{"formula": "NiRb2Cl7", "sg": "C2/c, monoclinic", "xc": "r²SCAN+U+rVV10", "calculated band-gap energy [eV]": 0.7}
{"formula": "In3PAs2", "sg": "I-4m2", "xc": "PBE0", "calculated band-gap energy [eV]": 1.2, "experimental value": "In3PAs2 (alloy, F-43m): band gap 0.7 eV (0 K, transmission edge and photoluminescence)"}
{"formula": "LaHfTaO6", "sg": "P-31c", "xc": "r2SCAN meta-GGA", "u_rms of O along c at 298 K [Å]": 0.091, "root mean square atomic displacement (O, ⊥ c, 298 K) [Å]": 0.087}
{"formula": "In2(N2H6)F8·2H2O", "sg": "P-1, triclinic", "xc": "r²SCAN+rVV10", "phonon free energy at 50 K [meV/atom]": 172, "phonon free energy at 100 K [meV/atom]": 171, "phonon free energy at 200 K [meV/atom]": 163, "phonon free energy at 298 K [meV/atom]": 150, "phonon free energy at 600 K [meV/atom]": 84, "phonon free energy at 1000 K [meV/atom]": -47}